[mBEEF] CoNi5Te8 in F-43m: calculated band gap = 0.0 eV
[r²SCAN] SrCaFeSnO6 in F-43m: Curie point = 358 K, magnetic transition temperature from mean-field theory (MFT) = 470 K, paramagnetic Curie–Weiss temperature = 470 K, bandwidth of the spin-wave dispersion = 90 meV
[r²SCAN] Na5ErMo4O16 in I4_1/a, for T = 300 K: frequency ω at which the normalized cumulative κL of 100 nm grains reaches 50% = 41 cm^-1, frequency ω at which the normalized cumulative κL of 100 nm grains reaches 90% = 173 cm^-1
[r²SCAN] Cu7Ag in Cmmm: occupation n_3d per Cu atom = 9.8, occupied Cu 3d band centre relative to EF = -2.91 eV, occupation n_4d per Ag atom = 9.8, occupied Ag 4d band centre relative to EF = -5.41 eV
[mBEEF] TlVS2O8 in C2/m: highest spin magnetic moment among all atomic sites = 1.930 μB
[HSE] MgCd3S4 in P-43m: calculated band gap = 2.7 eV
[r²SCAN] NiTeO4 (110) in Imma, 8.5 Å thin film (remark: not the ground state): magnetic moment per atom = 0.2 μB per atom
[r²SCAN] La8CoAu2 in C2/m: zz component of the Co electric-field-gradient tensor in its principal axis system = 0.66 ×10²¹ V/m², abs(CQ) for Co = 6.71 MHz, position of the highest-frequency peak in the cobalt NQR spectrum = 1.40 MHz
[r²SCAN+rVV10] cubic NiAl(110)/h-YInO3(11-20) (remark: this method failed a lab check: work of separation): W_sep = 1.68 J/m2
[r²SCAN+rVV10] HfSnBi in P4/nmm: Fermi-level DOS projected onto Hf 5d orbitals (per eV per Hf atom) = 0.62, Fermi-level DOS projected onto Sn 5s orbitals (per eV per Sn atom) = 0.035, Fermi-level DOS projected onto Sn 5p orbitals (per eV per Sn atom) = 0.20, Fermi-level DOS projected onto Bi 6s orbitals (per eV per Bi atom) = 0.021, Fermi-level DOS projected onto Bi 6p orbitals (per eV per Bi atom) = 0.32
[r²SCAN] Ta6O13 in C2/m: C44 = 54.8 GPa, C55 = 45.7 GPa, C66 = 12.5 GPa, C15 = 4.5 GPa, C25 = 5.4 GPa, C35 = 9.9 GPa
[LDA] MgLa2SiO6 in I4/m (remark: doubtful: it includes the strain energy of another functional's geometry): formation energy from the elements = -3.6 eV atom⁻¹
[GGA-PBEsol] AlGa3Se6 in P1: direction-averaged hole mass mh (harmonic mean) = 0.402 m_0, VRH shear modulus G = 21.42 GPa, Young's modulus E in the Hill approximation = 52.55 GPa, νH = 0.227, polycrystalline P-wave velocity = 3.550 km/s
[HISS+SOC] LiSrP in P4/nmm: volume per atom = 22 Å³ per atom
[r²SCAN+U] Na2VCl6 in P2_1/c: convex hull distance ΔE_hull = 0.0 meV per atom, mass per unit volume = 2.44 g/cm^3
[HSE] KSi2P3 in C2/c, S on P's site, site 8f at 0.17 0.06 0.94 (remark: further charges may be stable): (+/0) defect level above the top of the valence band = 1.64 eV, (+/0) defect level below the bottom of the conduction band = 0.04 eV
[r²SCAN+rVV10] Cu3Pd3Te8 in R-3m: volume per atom = 24 Å³ per atom
[OFR2] Ti2Rh4SiGe in Cmmm: average DOS within approximately ±0.2 eV of the Fermi level = 0.382 states/eV per atom
[DSH] C10H12O8 in P-1, under 3 GPa: calculated min. direct gap = 6.801 eV
[r²SCAN] Ir2CuSn4 in R-3m: real part of the dielectric constant at a wavelength of 633 nm = -0.78, imaginary part of the dielectric function at 633 nm = 17
[r²SCAN] VNiGa2 in P4/mmm: unscreened free-carrier plasma energy ħω_p = 3.26 eV, smallest principal Drude plasma energy ħω_p = 3.19 eV, lowest plasmon excitation energy = 16.55 eV, opaque-surface solar absorptance α_sol = 43 %, luminous transmittance T_lum for a 10 nm thin film = 17 %, bandwidth of hyperbolic dispersion = 0.00 eV
[r²SCAN with spin–orbit coupling] YFeRuB2 in I-4m2: magnetocrystalline anisotropy energy per unit volume = 1.63 MJ/m³, MAE = 0.66 meV per magnetic atom, anisotropy field Ba = 11 T, κ (magnetic hardness) = 3.76, theoretical maximum energy product = 29 kJ/m³, spin-only magnetisation = 0.38 T
[PET-OMat-S (machine-learned potential)] La2Au2SbP in P3m1: bulk modulus B0 = 75 GPa
[SevenNet-0 (machine-learned potential)] Mn2CrTiS6 in R3 (remark: not the ground state): elastic stiffness c11 = 69.14 GPa, elastic stiffness c12 = 81.06 GPa, elastic stiffness c13 = 58.62 GPa, elastic stiffness c33 = 126.1 GPa, elastic stiffness c44 = 40.93 GPa
[r²SCAN] ZnAl2SiO6 in C2/c, for T = 600 K: third- to second-order force ratio F3/F2 in percent at classical thermal displacements = 20, four-phonon share of heat-carrying phonon scattering in per cent = 35, tunnelling contribution as a percentage of thermal conductivity = 26
[r²SCAN] HgS in R3m: elastic stiffness c44 = 12.32 GPa, νH = 0.385, polycrystalline P-wave velocity = 3.237 km/s, transverse wave speed cT in a polycrystalline solid = 1.400 km/s, Debye temperature (elastic) = 158.8 K; vs experimental value: HgS (cinnabar, P3121): longitudinal speed of sound = 2.4 km/s, transverse speed of sound = 1.27 km/s; HgS (phase not stated): Debye temperature = 152 K (calorimetric, extrapolated to 0 K)
[r²SCAN] CrB4 in Pnnm: dω_max/dP = 3.9 cm-1/GPa, Grüneisen parameter of the highest-frequency mode = 1.14, minimum of −∂ln ωi/∂ln V over modes with ωi ≥ 50 cm-1 = 0.47, B0 = 275 GPa; vs experimental value: bulk modulus = 232 GPa
[r²SCAN] AcInBiSb in P2_1/m: magnetic moment per atom = 0.0 μB per atom
[r²SCAN+rVV10] Sr2IrC in Immm: lightness in the CIE L*a*b* color space = 69, colour parameter a* = 3, CIELAB b* = 4, chroma in the CIE L*a*b* colour space = 5
[HSE] delafossite AgInO2 in R-3m, uniaxial strain ∥ [11-20]: -3%: lowest ω_opt(Γ) (< 0 if imaginary) = 79.94 cm^-1
[HSE] La3Ga3Mo2O12 in P1: calculated lowest direct bandgap = 3.02 eV, calculated SOC-corrected band gap = 2.79 eV
[revTPSS] ScCu2 in I4/mmm: lattice parameter a = 3.243 angstrom, c lattice constant = 8.313 angstrom